Values from experiment

- ZnH8C6N4Cl2 (P212121, Z = 4, 100 K, diffraction): conventional cell volume (measured) 1074 Å³
- Cs2Ca2Be3F12 (P213, Z = 4, diffraction): conventional cell volume (measured) 1215 Å³
- NbFe2 (MgZn2 type (C14), P63/mmc, Z = 4): conventional cell volume (measured) 159.9 Å³
- KBiF6 (Ia-3, Z = 8, diffraction): conventional cell volume (measured) 1106 Å³
- LaErO3 (Pnma, Z = 4, powder, diffraction): conventional cell volume (measured) 301.8 Å³
- Ce2Co7B3 (P6/mmm, Z = 2, diffraction): conventional cell volume (measured) 285 Å³
- AgGaTe2 (I-42d, Z = 4, experiment): conventional cell volume (measured) 472.8 Å³
- RbNd2CuS4 (Cmcm, 32 atoms per cell, diffraction): conventional cell volume (measured) 794.3 Å³
- HgS (cinnabar, P3121, Z = 3): conventional cell volume (measured) 141.5 Å³
- TiH2 (CaF2 type, Fm-3m, Z = 4): conventional cell volume (measured) 88 Å³
- Y (α-Y, Mg type, P63/mmc, 2 atoms per cell): conventional cell volume (measured) 66.07 Å³
- BH4O2F3 (P21/c, 40 atoms per cell, diffraction): conventional cell volume (measured) 356.8 Å³
- C13H5FN2S (P-1, 44 atoms per cell, 298 K, diffraction): conventional cell volume (measured) 511.6 Å³
- Mg2TiO4 (spinel, Fd-3m, 56 atoms per cell, 298 K): conventional cell volume (measured) 601.2 Å³
- CeAgSb2 (P4/nmm, Z = 2, polycrystal, quoted from Sologub et al.): conventional cell volume (measured) 203.6 Å³
- CsNiCl3 (P63/mmc, Z = 2, 295 K, powder X-ray diffraction): conventional cell volume (measured) 263.9 Å³
- Cs3ClO (Pnma, Z = 4, diffraction): conventional cell volume (measured) 686.1 Å³
- Ti2AlO5 (alloy, Cmcm, 32 atoms per cell, powder X-ray diffraction): conventional cell volume (measured) 352.4 Å³
- NaNp2F9 (Pnma, 48 atoms per cell, diffraction): conventional cell volume (measured) 675.7 Å³
- BeH4C3N2F3 (C2/c, Z = 8, 223 K, diffraction): conventional cell volume (measured) 959.1 Å³
- FeSb (B8_1, P63/mmc, 4 atoms per cell): conventional cell volume (measured) 76.19 Å³
- Na2ZnH8S2O12 (P21/c, 50 atoms per cell, 170 K, diffraction): conventional cell volume (measured) 492.5 Å³
- EuInNi5 (R-3m, hexagonal axes, 42 atoms per cell, 293 K, diffraction): conventional cell volume (measured) 617.5 Å³
- ZrW2O8 (cubic, P213, 44 atoms per cell, 2 K, high-resolution powder diffraction): conventional cell volume (measured) 773.6 Å³